Simulation summary

When Ir2 Mg1 Sc1 (P4/mmm, no. 123) is calculated with DFT-r2SCAN, the ε_2 at 0.5 eV excluding the intraband (Drude) term is 23, the ε_2 at 0.75 eV excluding the intraband (Drude) term is 9.2, the ε_2 at 1 eV excluding the intraband (Drude) term is 8.8, the ε_2 at 1.25 eV excluding the intraband (Drude) term is 10, the ε_2 at 1.5 eV excluding the intraband (Drude) term is 20 and the ε_2 at 2 eV excluding the intraband (Drude) term is 16. We ran DFT-PBEsol on Ag5 Al3 (I4mm, no. 107) and found that its density of electronic states g(E) within roughly 0.4 eV on either side of the Fermi level is 0.256 states/eV per atom. We ran r2SCAN+U on Cr1 F5 Mn1 (C2/c, no. 15) and found that its rate of change of the top mode's frequency with pressure is 7.3 cm-1/GPa, its mode Grüneisen parameter of the highest-frequency phonon is 1.00 and its bulk modulus is 86 GPa. We ran DFT-r2SCAN on As1 I4 O12 Rb1 (C2, no. 5) and found that its average volume per atom is 16.9 Å^3/atom. When Cs2 Cu2 Hf1 Se4 (C222, no. 21) is calculated with DD-PBE0, the computed band gap is 3.02 eV. When Cs1 I2 Tl1 (R3m, no. 160) is calculated with HSE06+BSE, the lowest direct exciton binding energy is 0.425 eV, the E_X (lowest bright state) is 3.339 eV and the refractive index n at 589 nm with electron-hole interaction is 2.243. When LaY3C8 (Immm) is calculated with DFT-PBEsol, the density of electronic states g(E) within roughly 0.4 eV on either side of the Fermi level is 0.283 states/eV per atom, the isotropic shear modulus μ (Hill approximation) is 37.84 GPa, the Young's modulus E in the Hill approximation is 102.5 GPa, the maximum phonon frequency at Γ (simulation cell) is 1668 1/cm, the alloy formation enthalpy from the I4/mmm parent compounds YC2 and LaC2 is 28.46 meV per atom and the Poisson's ratio ν_H in the Hill approximation is 0.354. When Hf1 In1 Ru2 (P4/mmm, no. 123) is calculated with DFT-r2SCAN, the number of 5p electrons per indium atom in filled states is 2.2 and the indium 5p band centre (filled states only, Fermi level at zero) is -3.16 eV. When FeCo3Pd3 (Imm2) is calculated with DFT-r2SCAN (remark: doubtful: it relaxed to a cell whose proportions differ from the given one's by over 8%), the magnetic moment per atom is 1.40 μ_B/atom. When a Sn(101) [I41/amd]/LaNi2(110) [Fd-3m] junction is calculated with r2SCAN+rVV10, the work of separation is 2.39 J m⁻², the closest atomic contact across the interface is 2.52 Å and the contact potential difference Φ(Sn) − Φ(LaNi2) is 1.71 eV. When Imm2 Cu2SnTe3(010) on Fm-3m NdSb(100) is calculated with r2SCAN+rVV10, the work of separation is 0.68 J m⁻², the closest atomic contact across the interface is 2.58 Å and the contact potential difference Φ(Cu2SnTe3) − Φ(NdSb) is 0.72 eV. When Mo1 V2 W1 (P4/mmm, no. 123) is calculated with DFT-r2SCAN, the density of states at the Fermi level with spin-orbit coupling is 0.72 per eV per atom. We ran DFT-r2SCAN on Al6 Co1 Pd3 (P3m1, no. 156) and found that its ρλ product along the least favorable axis is 22.8 ×10⁻¹⁶ Ω m². When six-layer hexagonal BaRuO3 is calculated with DFT-r2SCAN, the average volume per atom is 13.2 Å^3/atom. In experiments on BaRuO3 (R-3m), the volume is 13.78 Å³/atom (diffraction). We ran DFT-r2SCAN on Ba1 Ge1 La1 (Cmcm, no. 63) and found that its magnetic moment per atom is 0.00 μ_B/atom. When the (010) face of Co2 O6 Ti1 (P21/c, no. 14) is calculated with DFT-r2SCAN, the surface energy σ is 1.17 J m⁻². When Hf1 S6 Zr5 (P-62m, no. 189) is calculated with DFT-r2SCAN, the stiffness matrix element C33 is 228.2 GPa, the stiffness matrix element C44 is 77.39 GPa, the Poisson's ratio ν_H in the Hill approximation is 0.302, the longitudinal wave velocity of the polycrystalline aggregate is 5.870 km s⁻¹, the transverse wave speed c_T in a polycrystalline solid is 3.126 km s⁻¹ and the θ_D from the mean sound velocity is 384.7 K. We ran r2SCAN+rVV10 with HSE06 band edges on a NbPd3(101) [I4/mmm] contact on CdSnAs2(110) [I-42d] (remark: this method failed a lab check: a barrier's change between two metals on one substrate) and found that its E_c − E_F at the interface is -0.03 eV and its E_F − E_v at the interface is 0.22 eV. When Mn1 O6 Sr2 Te1 (I4/m, no. 87) is calculated with r2SCAN+U shifted to the HSE06 gap, the n_o(589 nm) is 2.01 and the refractive index along the c axis at 589 nm is 2.05. When Cl7 In1 Na2 Sn2 (Imm2, no. 44) is calculated with r2SCAN+rVV10, the E_above_hull is 78 meV per atom, the cohesive energy (E_coh) is 3.19 eV/atom, the theoretical density is 3.02 g/cc and the ΔH_f (incl. SOC) is -1.427 eV/atom. We ran DFT-r2SCAN on V_O-mediated S_O diffusion in rutile GeO2 (q=+2) and found that its migration energy in the (0 0 1) plane is 2.17 eV and its upper bound to the energy barrier for migration in three dimensions is 2.60 eV. We ran DFT-r2SCAN on Bi1 Mg6 Zn1 (Amm2, no. 38) and found that its Drude plasma frequency is 5.53 eV, its Fermi velocity v_F (rms) is 8.32 ×10⁵ m/s, its λ × ρ_0 is 14.1 ×10⁻¹⁶ Ω m², its minimum unscreened plasma frequency is 4.94 eV, its ω_p,max is 6.14 eV and its resistivity × MFP along the best axis is 11.8 ×10⁻¹⁶ Ω m². We ran DFT-r2SCAN on Ir6 Ni1 Ru1 (P4/mmm, no. 123) and found that its size of the Ru NMR quadrupolar coupling C_Q is 9.18 MHz and its highest Ru NQR frequency is 2.75 MHz. We ran r2SCAN+rVV10 on the (211) surface of V2MoRu (Fm-3m) and found that its WF is 4.12 eV. When Be1 H1 Sb1 Sr1 (P3m1, no. 156) is calculated with AM05, the minimum optical phonon frequency ω_min at the Γ point (imaginary modes negative) is 124.1 1/cm, the direction-averaged optical dielectric constant is 9.982, the directionally averaged long-wavelength refractive index is 3.159 and the birefringence n_∥ − n_⊥ relative to the optic axis is -0.323. We ran r2SCAN+rVV10 on Cd1 Hg1 Te2 (P-4m2, no. 115) (300 K) and found that its lattice heat conductivity is 0.87 W/(m K), its k_L (no isotope scattering) is 0.87 W/(m K), its lattice thermal conductivity at a crystallite size of 100 nm is 0.70 W/(m K), its phonon thermal diffusivity is 0.74 mm²/s, its C_V is 1.17 MJ/(m³ K) and its heat-capacity-weighted anharmonic linewidth (% of frequency) is 5.6. We ran DFT-r2SCAN on Ga(IO3)3 (P63) (at 300 K) and found that its lattice heat conductivity is 1.8 W/(m K), its k_L (no isotope scattering) is 1.8 W/(m K), its lattice thermal conductivity at a crystallite size of 100 nm is 1.4 W/(m K), its phonon thermal diffusivity is 0.84 mm²/s, its C_V is 2.15 MJ/(m³ K) and its heat-capacity-weighted anharmonic linewidth (% of frequency) is 2.3. When Ga2 La1 Mg1 Pd2 (P-3m1, no. 164) is calculated with DFT-r2SCAN, the number of 5d electrons per lanthanum atom in filled states is 2.0, the lanthanum 5d band centre (filled states only, Fermi level at zero) is -1.98 eV, the number of 4f electrons per lanthanum atom in filled states is 0.1, the lanthanum 4f band centre (filled states only, Fermi level at zero) is -1.37 eV, the number of 4d electrons per palladium atom in filled states is 9.3 and the palladium 4d band centre (filled states only, Fermi level at zero) is -3.43 eV. When Ba3 N4 W1 (Pmn21, no. 31) is calculated with r2SCAN shifted to the HSE06 gap, the computed absorption onset energy minus bandgap is 0.58 eV, the direct absorption onset at α = 10 μm⁻¹ is 3.40 eV, the α_direct at λ = 589 nm is 0.00 per μm and the limiting efficiency of a 0.5-micrometre-thick solar cell based on the direct absorption spectrum is 3.2 %. When Ca2SnO4 (I4/mmm) (at 16 GPa) is calculated with DFT-PBEsol, the stiffness matrix element C44 is 66.49 GPa, the transverse wave speed c_T in a polycrystalline solid is 4.096 km s⁻¹ and the θ_D from the mean sound velocity is 589.3 K. When Bi1 Np3 Rb4 S8 (R-3m, no. 166) is calculated with r2SCAN+rVV10 shifted to the HSE06 gap, the long-wavelength limit of the optical refractive index n_∞ is 2.42, the electronic part of the relative permittivity (ε_el) is 5.85, the 589 nm refractive index is 2.42, the optical birefringence (λ → ∞) is 0.328, the birefringence Δn at 589 nm is 0.117 and the direct absorption onset at α = 1 μm⁻¹ is 1.65 eV. We ran r2SCAN+rVV10 on a ZrTe2(0001) [P-3m1]/BaTiO3(100) [Amm2] junction (remark: this method failed a lab check: work of separation) and found that its work of separation is 0.410 J m⁻².